compound; symmetry; system; method; constant-volume heat capacity at 298 K (PBEsol, harmonic approximation) [J/(mol K)]; experiment
B2 ZnY; -; -; PBEsol, harmonic, at constant volume; 48.6; -
half-Heusler PbAuEr; -; -; PBEsol, harmonic, at constant volume; 73.5; -
SnPdDy; Pnma; -; PBEsol, harmonic, at constant volume; 72.6; -
Sn2Mo3Ti3B; P-62m; element: Sn; PBEsol, harmonic, at constant volume; 198.9; -
GaZnLi; P-6m2; -; PBEsol, harmonic, at constant volume; 69.3; -
PbCl2; Fm-3m; -; PBEsol, harmonic, at constant volume; 72.9; PbCl2 (C23, Pnma): heat capacity 77.1 J/(mol K) (298.15 K)
SrMg5Sn3; P4/mmm; element: Sr; PBEsol, harmonic, at constant volume; 214.2; -
Tb2AgZn; P4/mmm; -; PBEsol, harmonic, at constant volume; 98.0; -
Ag2Tl2TeS; Pmn21; -; PBEsol, harmonic, at constant volume; 147.0; -
Cu2N2IBr; Pmn21; -; PBEsol, harmonic, at constant volume; 132.6; -
RbBeAs; C2/m; -; PBEsol, harmonic, at constant volume; 65.4; -
NiWB2; Pnma; element: Ni; PBEsol, harmonic, at constant volume; 72.0; -
BiLaRa2O6; R-3; -; PBEsol, harmonic, at constant volume; 217; -
SnRe3As6; I4/mmm; element: Sn; PBEsol, harmonic, at constant volume; 232; -
TmAgSn; P-62m; -; PBEsol, harmonic, at constant volume; 72.9; -
Th3CaAs4; Pm-3m; element: Th; PBEsol, harmonic, at constant volume; 191.2; -
PtRhRe; Pnma; element: Pt; PBEsol, harmonic, at constant volume; 71.1; -
RuSnSe; Pmn21; element: Sn; PBEsol, harmonic, at constant volume; 69.9; -
Si3O4NCl; Cm; -; PBEsol, harmonic, at constant volume; 140.4; -
LiTaB4; P6/mmm; -; PBEsol, harmonic, at constant volume; 93.0; -
Ta2N3; P-4m2; -; PBEsol, harmonic, at constant volume; 87.5; -
BiY; P63/mmc; element: Y; PBEsol, harmonic, at constant volume; 48.8; -
BeIr2LuSi; I4mm; element: Ir; PBEsol, harmonic, at constant volume; 107.0; -
rutile SnO2; -; -; PBEsol, harmonic, at constant volume; 56.4; heat capacity 52.59 J/(mol K) (298.15 K, evaluated compilation)